[PBE] RbKDy2S4 (No. 12), (001)-plane biaxial strain: -1%: magnetic moment = 1.25 μB per atom
[r2SCAN+rVV10] KSi2O4Cl (No. 166): calculated smallest direct gap = 4.12 eV
[r2SCAN+rVV10] 2H-LaBr2 (P63/mmc): calculated smallest direct gap = 1.25 eV
[r²SCAN] hexagonal FeGe (No. 191): ΔH_f = 0.01 eV atom⁻¹
[PBEsol0] GaBAs2 (No. 115): calculated band gap E_g = 1.55 eV
[PBEsol] YNiBeSi (No. 63): magnetic moment = 0.00 μB per atom
[r2SCAN+rVV10] SrCu3O4 (No. 123): compression modulus = 104 GPa
[r²SCAN] ZrGeO4 (No. 141): mean atomic volume = 11.8 Å3/atom; vs experiment: ZrGeO4 (I41/a): volume 10.41 Å³/atom (diffraction)
[r²SCAN] Y2VO4(PO4) (No. 119): r2SCAN anisotropy ratio (max/min) of the lattice thermal conductivity κ_L at 300 K = 1.4, r2SCAN phonon thermal conductivity κ_ph in the direction of poorest heat conduction at 300 K = 7.97 W m⁻¹ K⁻¹, ⟨Γ/ω⟩ (phonon BTE, r2SCAN, 300 K) = 1.3 %, largest principal value of the r2SCAN BTE lattice thermal conductivity tensor at 300 K = 11.40 W m⁻¹ K⁻¹, phonon MFP at 50% of cumulative κ_L at 300 K from the Boltzmann transport equation with r2SCAN = 30.7 nm, average lattice thermal conductivity κ_L at 300 K without isotope scattering (Boltzmann transport equation, r2SCAN) = 9.13 W m⁻¹ K⁻¹
[PET-OMat-S (machine-learned potential)] BeHgS2 (No. 160), uniaxial [0001] strain of +3.6%: E_strain = 9.930 meV atom⁻¹, uniaxial stress σ (positive in tension) = 4.465 GPa
[r2SCAN+U] FeF3 (No. 74): energy gain of the most stable altermagnetic configuration over the lowest non-altermagnetic one = 40.9 meV per magnetic atom
[PBEsol] WNb (No. 221), in the WMo lattice: room-temperature resistivity = 3.2 μΩ cm
[r²SCAN] Hf5Ir2Pt9 (C2/m): ΔH_f = -1.04 eV atom⁻¹
[HSE06] K2Na2BeP2 (No. 166): calculated band gap E_g = 1.81 eV
[r²SCAN] CaNi5 (No. 191): modulus of elasticity in shear = 72 GPa, modulus of elasticity in tension = 183 GPa
[HSE06] PtSi3P2 (No. 1): calculated smallest direct gap = 1.71 eV
[r2SCAN, for the best-conducting or the mean polarisation] BaMg3Zn2 (No. 191): first plasmon energy E_p (best-conducting or mean polarisation) = 10.06 eV
[BEEF-vdW against the same mixture] MgPdH (No. 198), compare: mixture: ΔE vs. competing-phase mixture (BEEF-vdW) = 126 meV atom⁻¹
[r2SCAN+rVV10] PbSnO2 (P4/nmm): density = 7.98 g/cm^3, ΔE vs. competing phases = 128 meV atom⁻¹, cohesive energy E_c = 4.40 eV atom⁻¹
[PBEsol] quartz (SiO2) (No. 152), (0001)-plane biaxial strain: +1%: average electron effective mass = 0.50 m_e; vs experiment: SiO2 (amorphous): electron mass 0.5 m_e (film, tunnelling effective mass, thermally grown thin oxide, Fowler-Nordheim tunnelling)
[r²SCAN] CsKCoO3 (No. 40): calculated band gap E_g = 1.37 eV
[PBEsol] CsCl-type RuGa, (110)-plane biaxial strain: +1%: min. optical phonon freq. at Γ (imag. as negative) = 204.8 cm^-1, electron-phonon interaction constant lambda = 0.618, electron mean free path at 300 K = 5.128 nm
[r²SCAN] ReGe2 (I4/mmm): magnetic moment = 0.00 μB per atom
[r²SCAN] KHgAs (No. 194): mean atomic volume = 29.9 Å3/atom; vs experiment: volume 29.24 Å³/atom (diffraction)
[r²SCAN] CaNb2S4 (No. 57): magnetic moment = 0.00 μB per atom
[PBE] Fe5Sb4 (No. 194): maximum on-site magnetic moment = 1.96 Bohr magnetons, spontaneous magnetization = 0.23 T, unsigned degree of spin polarisation at E_F = 52 %, energetic preference for ferromagnetism over the lowest-lying alternative ordering = -16 meV per magnetic atom
[PET-OMAD-S (machine-learned potential)] rutile SnO2 (P42/mnm), started as rutile: compression modulus = 182 GPa; vs experiment: bulk modulus 212.3 GPa (rutile)
[r²SCAN] Mg3Ti2O5 (No. 166): density = 4.43 g/cm^3, ΔE vs. competing phases = 45 meV atom⁻¹, cohesive energy E_c = 5.73 eV atom⁻¹
[r2SCAN+D3(BJ)] In2TeSe (No. 12), isolated sheet, 2-layer slab: cleavage energy = 0.37 J/m²
[r²SCAN] YRhIn (No. 189): density = 8.04 g/cm^3, cohesive energy E_c = 4.82 eV atom⁻¹, electronic density of states at the Fermi level N(E_F) = 0.59 per eV per atom
[PBEsol] CaMgCd (Imma): density = 3.85 g/cm^3, electronic density of states at the Fermi level N(E_F) = 0.65 per eV per atom
[r2SCAN+rVV10] Ca3GeTe4 (No. 160): largest principal effective mass of holes = 0.62 m_e, energy separation to the next band at the valence band maximum = 1.28 eV, minimum interband spacing to the next-higher band over near-edge electron states = 0.56 eV, minimum splitting between the top two valence bands near the VBM = 1.13 eV, max(m_e*, m_h*) over all directions = 0.62 m_e